Simulation summary

CoAl6Si2 (P-62m), Ge substituting for Si, 16.7% Ge by vdW-DF-C09 → density of electronic states g(E) within roughly 0.4 eV on either side of the Fermi level 0.256 states/eV per atom
Ta5Nb3Mn4In4 (I4mm) by DFT (r2SCAN) → density of electronic states g(E) within roughly 0.4 eV on either side of the Fermi level 0.642 states/eV per atom, Nb2MnIn–Ta2MnIn mixing energy (P4/mmm endmembers as reference) -0.326 meV atom⁻¹
ordered Ta0.5Nb0.5Co5 (C2/m, #12) by SCAN+rVV10 → density of electronic states g(E) within roughly 0.4 eV on either side of the Fermi level 0.622 states/eV per atom, DOS spin polarization near EF -41.00 %, largest atomic spin magnetic moment 1.700 Bohr magnetons
BaFe2N4O14 (C2/c, #15) by DFT (PBEsol) → density of electronic states g(E) within roughly 0.4 eV on either side of the Fermi level 0.347 states/eV per atom, DOS spin polarization near EF -27.48 %, largest atomic spin magnetic moment 3.498 Bohr magnetons
Ti2C (I41/amd, #141) by DFT-LDA → density of electronic states g(E) within roughly 0.4 eV on either side of the Fermi level 0.814 states/eV per atom
La5Ta2O12 (C2/m, #12) by hybrid DFT (HSE06) → density of electronic states g(E) within roughly 0.4 eV on either side of the Fermi level 0.064 states/eV per atom
USb2 (Pnma) by AM05 → density of electronic states g(E) within roughly 0.4 eV on either side of the Fermi level 2.354 states/eV per atom, DOS spin polarization near EF 82.38 %, largest atomic spin magnetic moment 2.014 Bohr magnetons [experiment: USb2 (P4/nmm): ordered moment = 1.88 μB (for U)]
orthorhombic MnAl6, uniaxial [010] strain of -0.8% by DFT (PBEsol) → density of electronic states g(E) within roughly 0.4 eV on either side of the Fermi level 0.333 states/eV per atom, strain-induced change in total energy 0.537 meV atom⁻¹, tension-positive uniaxial stress -1.451 GPa